| formula | symmetry | case | functional | volume per atom [Å3/atom] | experiment |
|---|---|---|---|---|---|
| In3Ga3Sn | R-3, rhombohedral | - | DFT (r2SCAN) | 23.8 | - |
| LiIn2RuO6 | R3, rhombohedral | - | DFT (r2SCAN) | 11.6 | - |
| Cd4Te3Se | R3m | - | r2SCAN+rVV10 | 33.0 | - |
| magnesium metagermanate (MgGeO3) | P2_1/m, monoclinic | at a pressure of 4 GPa | r2SCAN+D3(BJ) | 11.2 | MgGeO3 (C2/c) at ambient pressure: volume 10.88 Å³/atom (293 K, diffraction) |
| iron(III) titanate (Fe2TiO5) | C2, monoclinic | - | r2SCAN+U | 10.3 | Fe2TiO5 (C2/c): volume 10.43 Å³/atom (diffraction) |
| Ca2SnSiTe6 | P-1 | - | DFT (r2SCAN) | 35.9 | - |
| LaCuAl | P-62m, hexagonal | - | DFT (r2SCAN) | 21.4 | - |
| NdTa3O9 | P2_1/m, monoclinic | - | DFT (r2SCAN) | 12.9 | volume 12.79 Å³/atom (diffraction) |